First-principles data

crystal, symmetry, method, result, measured
CrWP2, Imm2, DFT-r2SCAN, Néel temperature 777 K; mean-field transition temperature TMF 1230 K; asymptotic Curie temperature 938 K; bandwidth of spin-wave excitations 692 meV; maximum magnon velocity 43 km/s; slowest spin-wave velocity vsw 32 km/s, -
ZnAg2SrF8, P-1, DFT-r2SCAN, Néel temperature 13 K; mean-field transition temperature TMF 38 K; asymptotic Curie temperature -32 K, -
Ta2CrO6, P21/c, r²SCAN+U, Néel temperature 29 K; mean-field transition temperature TMF 38 K; asymptotic Curie temperature 12 K; bandwidth of spin-wave excitations 7.3 meV; maximum magnon velocity 1.7 km/s; slowest spin-wave velocity vsw 1.0 km/s, "Néel temperature 10.3 K (by neutron diffraction, on a powder), Curie-Weiss temperature -30 K (from the magnetic susceptibility, on a powder)"
NiAs-type VP, -, DFT-r2SCAN, Néel temperature 218 K; mean-field transition temperature TMF 452 K; asymptotic Curie temperature -107 K; bandwidth of spin-wave excitations 478 meV; maximum magnon velocity 80 km/s, -
MnCu3S4, P-43m, DFT-r2SCAN, Néel temperature 19 K; mean-field transition temperature TMF 33 K; asymptotic Curie temperature 2.3 K; bandwidth of spin-wave excitations 21 meV; maximum magnon velocity 3.5 km/s, -
Y3Ti2Al9, Immm, DFT-r2SCAN, Néel temperature 126 K; mean-field transition temperature TMF 301 K; bandwidth of spin-wave excitations 148 meV, -
MgFeVP4O14, P1, r²SCAN+U, Néel temperature 7.7 K; mean-field transition temperature TMF 13 K; asymptotic Curie temperature -4.6 K; bandwidth of spin-wave excitations 2.5 meV; maximum magnon velocity 0.66 km/s; slowest spin-wave velocity vsw 0.19 km/s, -
FeMgGe2O6, C2/c, r²SCAN+U, Néel temperature 22 K; mean-field transition temperature TMF 43 K; asymptotic Curie temperature 27 K; bandwidth of spin-wave excitations 9.9 meV; maximum magnon velocity 0.97 km/s; slowest spin-wave velocity vsw 0.65 km/s, -